First-principles data

We ran r2SCAN+U on SrNiF5 in P21/c and found that its dE_g/dP is 19.4 meV/GPa, its calculated volume deformation potential of the band gap a_V is -0.84 eV, its calculated volume deformation potential of the minimum direct band gap is -0.96 eV, its relative change in magnetic moment per unit volumetric strain, (dM/M)/(dV/V) is 0.23 and its bulk modulus is 43.4 GPa. We ran r2SCAN with HSE06 band edges on a Ti-for-vanadium substitution (Ti_V) in epsilon-silver vanadium oxide (4i, frac. coords. 0.15 0 0.15, atomic μ fixed by the host's decomposition phases) (remark: further charges may be stable) and found that its defect formation enthalpy with the Fermi energy at midgap is 1.23 eV. When TiSnPtS6 in P3m1 (+1.8% shear strain between [1-100] and [11-20]) is calculated with rVV10 (remark: doubtful: the cells may differ in a second way, such as a distortion that only some of them made, so their differences needn't come from the stated change), the strain energy is 0.902 meV per atom. When triclinic Li2C2N8·2H2O in P-1 is calculated with r2SCAN+rVV10, the formation enthalpy is -0.48 eV per atom. We ran HISS on orthorhombic LuScTe2BrCl in Pmm2 and found that its calculated bandgap energy is 1.63 eV. We ran WC on trigonal Ga2AlPSb2 in P3m1 (remark: doubtful: it includes the strain energy of another functional's geometry) and found that its formation enthalpy is -0.21 eV per atom. We ran r²SCAN on Ca2IrZn3 in R-3m and found that its modulus of rigidity (G) is 36.9 GPa, its modulus of elasticity is 96.5 GPa, its Poisson's ratio ν is 0.31, its mass per unit volume is 7.05 g/cc, its bulk modulus is 83.2 GPa and its universal anisotropic index is 0.68. When hexagonal LaTh2Si6 (lanthanum thorium silicide) in P6/mmm is calculated with r²SCAN, the bulk elastic modulus is 104 GPa. When La8Co2Rh3 in C2/m is calculated with r²SCAN, the La 5d projected DOS at the Fermi level (states/eV per La atom) is 0.56, the La 4f projected DOS at the Fermi level (states/eV per La atom) is 0.054, the Co 3d projected DOS at the Fermi level (states/eV per Co atom) is 0.23 and the Rh 4d projected DOS at the Fermi level (states/eV per Rh atom) is 0.11. We ran a dielectric-dependent hybrid+SOC on the AgTaO3/YScO3 heterojunction, strained to La0.5Bi0.5ScO3 (001) and found that its ΔE_v (first layer relative to the second layer) is 0.628 eV, its calculated energy gap of the first layer is 3.168 eV and its calculated energy gap of the second layer is 6.334 eV. We ran HSE06 on Hf4IrAu in P4/mmm (+2% uniaxial strain along [001]) and found that its wavenumber of the lowest-lying optical phonon at the Brillouin zone centre (negative if imaginary) is 63.06 cm⁻¹. We ran r2SCAN+rVV10 on tetragonal Rb7O2Cl3 in I4/mmm and found that its in-plane (ab) hole effective mass is 0.97 mₑ. We ran GW (G₀W₀@r2SCAN) on trigonal zinc(II) oxide in P3m1 and found that its spectral weight of the quasiparticle peak at the VBM is 0.75 and its quasi-particle pole strength at the conduction band bottom is 0.82. When unstrained Al2SiO5 (P-1) is measured, the volume is 9.17 Å³/atom (diffraction). We ran rigid-ion Morse (force field) on kyanite (Al2SiO5) ([100] axis strained uniaxially by -1.6%) and found that its mean atomic volume is 9.0 Å³ per atom. We ran r²SCAN on BaFeSbSe4 in P21/c and found that its mean atomic volume is 29.0 Å³ per atom. We ran r²SCAN on tetragonal CeOsGe3 (cerium osmium germanide) in I4mm and found that its formation enthalpy is -0.52 eV per atom. When orthorhombic intermetallic VRh4Ir in Cmmm is calculated with r²SCAN, the C44 is 198 GPa, the C55 is 224 GPa and the C66 is 201 GPa. We ran r²SCAN on SrRu2GeN in Cmcm and found that its modulus of rigidity (G) is 64.1 GPa, its modulus of elasticity is 168 GPa, its Poisson's ratio ν is 0.31, its mass per unit volume is 7.70 g/cc, its bulk modulus is 146 GPa and its universal anisotropic index is 0.56. We ran r²SCAN on hexagonal intermetallic LuScVFe3(10-11) in P63mc and found that its surface formation energy is 1.95 J m-2. When trigonal CsRbAgCuTe2 in P3m1 (1/1 SL) is calculated with vdW-DF-cx, the formation enthalpy is -0.58 eV per atom. When BiInO3 in Pna21 is calculated with r²SCAN, the most intense Raman peak is 99 cm⁻¹, the percentage of the total Raman spectral area in the strongest line is 20, the scattering efficiency of the most intense Raman band is 410 ×10⁻⁹ per cm per sr, the Raman efficiency (total) is 2000 ×10⁻⁹ per cm per sr and the orientationally averaged clamped-ion permittivity is 5.44. When triclinic FeTi(PO4)2 in P1 is calculated with r2SCAN+U shifted to the HSE06 gap, the calculated energy difference ΔE (absorption onset minus band gap) is 0.01 eV, the absorption coefficient at 589 nm from direct transitions is 0.00 per μm and the ideal solar cell efficiency for a 0.5 μm thick absorber with direct absorption only is 13.1 %. We ran PBEsol+U on triclinic MnFeTi2O6 (manganese iron titanium oxide) in P1 and found that its highest polar LO phonon frequency is 739 cm⁻¹. When Ho2Pt2O7 pyrochlore is calculated with r²SCAN, the modulus of rigidity (G) is 106 GPa and the modulus of elasticity is 275 GPa. When a NbGa3(101)/BaSe(100) stack is calculated with r2SCAN+rVV10 with HSE06 band edges (remark: this method failed a lab check: a barrier's change between two metals on one substrate), the n-type barrier height is 0.70 eV and the p-type barrier height is 1.97 eV. We ran PET-OMat-S (machine-learned potential) on tetragonal intermetallic MgPt5Sn in P4/mmm and found that its bulk elastic modulus is 160 GPa. We ran PBEsol on a Cr-for-Ta substitution (Cr_Ta) in L12 TaRh3 (site fraction 1/8) (remark: doubtful) and found that its M_tot per cell is 0.191 Bohr magnetons and its maximum spin magnetic moment on a single atom is 0.486 Bohr magnetons. When tetragonal Y2PdPt4Si3 (yttrium palladium platinum silicide) in P-4m2 is calculated with r²SCAN, the ε_2 at 0.5 eV excluding the intraband (Drude) term is 61, the ε_2 at 0.75 eV excluding the intraband (Drude) term is 42, the ε_2 at 1 eV excluding the intraband (Drude) term is 34, the ε_2 at 1.25 eV excluding the intraband (Drude) term is 23, the ε_2 at 1.5 eV excluding the intraband (Drude) term is 21 and the ε_2 at 2 eV excluding the intraband (Drude) term is 12. We ran HSE06+BSE on LuTaO4 in Cmc21 (+3% uniaxial strain along [001]) (remark: doubtful) and found that its binding energy of the lowest zero-momentum exciton is 0.482 eV, its lowest bright exciton energy is 4.860 eV and its n at 589 nm including e–h interaction is 2.194. Experimentally, NH6AsO4 (I-42d) has a refractive index of 1.572 (at 656.3 nm, in the basal plane) and a refractive index of 1.5101 (at 1000 nm, along c). We ran r2SCAN shifted to the HSE06 gap on NH6AsO4 in I-42d and found that its n(E ⊥ c) at 589 nm is 1.60 and its n (E ∥ c, λ = 589 nm) is 1.58. When a MgAl2Se4/MoSi2N4 van der Waals heterostructure is calculated with r2SCAN+rVV10 with HSE06 band edges, the ΔE_c (top layer relative to the bottom layer) is 0.346 eV. When monoclinic indium(II) sulfide in C2/m is calculated with r2SCAN+rVV10, the phonon cut-off frequency ν_max is 316 cm⁻¹, the average phonon frequency ⟨ω⟩ is 175 cm⁻¹, the θ_D (from mean phonon frequency) is 335 K, the largest gap in the vibrational density of states (VDOS) is 23 cm⁻¹, the ZPE is 32.5 meV per atom and the c_v at 298 K is 0.316 J/(g K).